Simulation summary

Within r²SCAN, Al2 Cu1 Se1 Te3 [P1, No. 1] is found to have a lowest zone-center optical phonon frequency (negative if imaginary) of 60.26 cm-1.
Within r²SCAN, Ba2 Ga3 Sn1 [Fmmm, No. 69] is found to have a λ at the reflectance dip of 520 nm and a reflectivity at the dip wavelength of 37 %.
Within r2SCAN+rVV10, Bi2 Cu2 O4 Sr1 Te2 [I4/mmm, No. 139] is found to have a bandgap calculated with spin–orbit coupling (SOC) of 0.00 eV.
Cs3 K1 Sn2 Zn2 [Pm, No. 6] was studied in r²SCAN, where its incompressibility equals 13 GPa.
B1 Ta4 Te5 [C2/m, No. 12] was studied in r²SCAN, where its Ta-5d N(E_F) per eV per Ta atom equals 0.42, its B-2p N(E_F) per eV per B atom equals 0.026, its Te-5s N(E_F) per eV per Te atom equals 0.006 and its Te-5p N(E_F) per eV per Te atom equals 0.15.
Within r2SCAN+SOC, As1 Ge1 P1 Zn1 [Cc, No. 9] is found to have a S (undoped, highest-σ direction, 600 K) of -386 μV/K, a S (undoped, highest-σ direction, 900 K) of -217 μV/K, an intrinsic thermopower along the second most conductive direction at 600 K of -321 μV/K, an intrinsic thermopower along the second most conductive direction at 900 K of -194 μV/K, an intrinsic Seebeck coefficient along the least conductive principal axis at 600 K of -161 μV/K and an intrinsic Seebeck coefficient along the least conductive principal axis at 900 K of -146 μV/K.
Within r²SCAN, UFeSi [Pnma] is found to have a MCIA on diamond(001) (strain ≤ 2%) of 152 Å² and an epitaxial strain on diamond(001) (best simple lattice match) of 15.9 %.
Within r2SCAN+rVV10 with HSE06 band edges, ScOBr on ZrSSe is found to have a conduction-band offset (ScOBr minus ZrSSe) of 1.69 eV.
In1 Mg2 Rh4 Ti1 [P4/mmm, No. 123] was studied in r²SCAN, where its shear modulus μ equals 83.1 GPa, its Young's modulus equals 213 GPa, its ν equals 0.28, its crystallographic density D_x equals 8.61 g cm⁻³, its bulk modulus equals 165 GPa and its Ranganathan–Ostoja-Starzewski anisotropy index equals 0.04.
Within r2SCAN+rVV10, cubic antiperovskite Sr3PbO is found to have a volume per atom of 27.2 A^3/atom. In experiments on it, the volume is 27.32 Å³/atom (diffraction).
Within r²SCAN, Ag6ZnAl [P-6m2] is found to have a V_zz(Zn) of -1.02 ×10²¹ V/m², a Zn quadrupolar asymmetry parameter η_Q of 0.00, a magnitude of the Zn quadrupole coupling constant of 3.00 MHz, a highest-frequency Zn NQR line of 0.901 MHz, a V_zz(Al) of -0.10 ×10²¹ V/m² and an Al quadrupolar asymmetry parameter η_Q of 0.00.
Within HSE06, the (110) facet of kesterite Ag2ZnGeS4 [I-4, No. 82] (terminated by half a layer of AgZn, with S beneath, from the bulk band edges) is found to have a surface electron affinity (EA) of 4.22 eV.
Within vdW-DF2, NiAs-type barium monoxide [P63/mmc, No. 194] (-2% biaxial strain in the (10-10) plane) (remark: without LO-TO splitting) is found to have a maximum zone-center phonon frequency (no LO-TO splitting) of 418 cm-1. Experimentally, unstrained BaO (Fm-3m) has a highest zone-centre phonon of 146 cm⁻¹ (infrared TO mode).
The (100) facet of Fe1 O6 Sb1 Sr2 [I4/m, No. 87] (terminated by 2 O, with Sr2FeSbO2 beneath, from the bulk band edges) was studied in HSE06, where its surface IP equals 7.17 eV.
Yb2Ru3RhSi4 [P-4m2] was studied in r²SCAN, where its ρλ along the worst axis equals 14.8 ×10⁻¹⁶ Ω m² and its current spin polarization equals 46 %.
Within r²SCAN, Fe4 Ni1 Rh1 [C2/m, No. 12] is found to have a DOS at E_F of 0.80 per eV per atom.